{"formula": "Cu2PbO2 (C2/c, powder, optical measurement)", "source": "measured", "band gap [eV]": 1.7}